With r2SCAN+SOC, we obtain for BiS2 (space group P21) (remark: The undoped crystal's own electrons and holes change the coefficient by 10 μV/K or more up to 10¹⁸ per cm³ at 600 K and up to 10¹⁹ at 900 K, and the second set's often at heavier doping and lower temperature too. Those values, of which some even have their sign reversed, hang on the gap, and on giving electrons and holes the same relaxation time. r2SCAN usually makes a gap too narrow. HSE06 gives these bands a gap of 0.96 eV) a thermoelectric power of the undoped crystal along its lowest-resistivity direction at 600 K of -191 μV/K, a thermoelectric power of the undoped crystal along its lowest-resistivity direction at 900 K of -265 μV/K, an intrinsic thermopower along the second most conductive direction at 600 K of -295 μV/K, an intrinsic thermopower along the second most conductive direction at 900 K of -161 μV/K, an intrinsic S at T = 600 K along the principal axis with the smallest σ of 171 μV/K and an intrinsic S at T = 900 K along the principal axis with the smallest σ of 105 μV/K.

With r2SCAN with HSE06 band edges, we obtain for nitrogen substituting for oxygen in monoclinic SrCa3Hf4O12 (space group Pm) (Wyckoff position 2c at (0.69, 0.31, 0.66), growth conditions giving the defect its lowest formation energy) (remark: further charges may be stable) a defect formation energy at the valence band maximum (q = +3) of -2.68 eV, a defect formation energy at the valence band maximum (q = 0) of 2.12 eV and a defect formation energy at the valence band maximum (q = -1) of 4.38 eV.

Calculations on tetragonal Li2BeGeSe4 (space group I-4) with HSE yield a calculated energy band gap of 2.86 eV.

With r²SCAN, we obtain for rhombohedral Rh3ZnIn3 (space group R-3m) an orbital-resolved DOS at EF for Rh 4d (eV⁻¹ per Rh atom) of 0.51, an orbital-resolved DOS at EF for Zn 3d (eV⁻¹ per Zn atom) of 0.007, an orbital-resolved DOS at EF for In 5s (eV⁻¹ per In atom) of 0.033 and an orbital-resolved DOS at EF for In 5p (eV⁻¹ per In atom) of 0.29.

Calculations on monoclinic HfMoO4 (space group C2/m) with r2SCAN+U yield a max. atomic moment of 1.15 Bohr magnetons, a saturation magnetic polarisation Js of 0.00 T and an energy gain of the FM state over the most stable alternative spin configuration of -4 meV per magnetic atom.

Calculations on hexagonal close-packed Os with r²SCAN yield an atomic volume of 14.0 A^3/atom. When it is measured, the volume is 13.98 Å³/atom (diffraction).

Calculations on Pnma NdBO3(011) on Cm ScAl3N4(010) [wurtzite (11-20)] with r2SCAN+rVV10 yield an ideal work of separation of 1.14 J/m2, a shortest nearest-neighbor distance across the interface of 1.87 Å and a dipole-induced potential shift at the interface of -1.15 eV.

With r²SCAN, we obtain for tetragonal NaYW2O8 (space group I-4) a dNN(W–O) of 1.79 Å, a dNN(Y–O) of 2.37 Å and a dNN(Na–O) of 2.45 Å.

With r2SCAN+rVV10, we obtain for monoclinic CsLiCeTe3 (space group P21/m) an atomic volume of 38.2 A^3/atom.

With r²SCAN, we obtain for SrSnO3 (space group P21/c) a Pugh's ratio B/G of 1.95, a compressional wave velocity of 5.82 km s⁻¹, a transverse elastic wave velocity vt of 3.21 km s⁻¹, a Debye-averaged speed of sound of 3.58 km s⁻¹, a ΘD of 442 K and a theoretical minimum κL of 1.2 W/m·K.

Calculations on UB2 (space group P6/mmm) with r²SCAN yield a spin moment at the U site of 1.05 Bohr magnetons.

Calculations on the (11-20) face of rhombohedral Rh3Se8 (space group R-3) (terminated by half a layer of RhSe2 over Se) with r²SCAN yield an isotropic surface stress f (tensile positive) of 0.7 N/m.

Calculations on monoclinic Tl2Nb3Br9 (space group C2/m) with r2SCAN+rVV10 yield an energy above the convex hull of 0.0 meV/atom, a cohesive energy (E_coh) of 3.80 eV per atom, a crystal density of 5.82 g/cc and an E_form (SOC) of -1.029 eV per atom.

With r²SCAN, we obtain for monoclinic Cd2Zn2Se3Te (space group Pm) (sheared by +2.25% between the [001] and [010] axes) a minimum optical phonon frequency ω_min at the Γ point (imaginary modes negative) of 34.69 cm^-1.

Calculations on orthorhombic ScTi2N2 (space group Immm) with r²SCAN yield a formation energy of -1.70 eV per atom.

With r²SCAN, we obtain for tetragonal HfTaC2 (space group P4/mmm) a shear modulus μ of 221 GPa, a Young's modulus E of 531 GPa, a transverse contraction ratio of 0.20, a crystal density of 13.6 g/cc, an incompressibility K of 293 GPa and an AU of 0.07. Experiment gives HfTaC2 (alloy, Fm-3m) a Young's modulus of 523.8 GPa. Experiment gives Ta0.5Hf0.5C (alloy, rock salt, Fm-3m) a density of 13.6 g/cm³ (X-ray diffraction).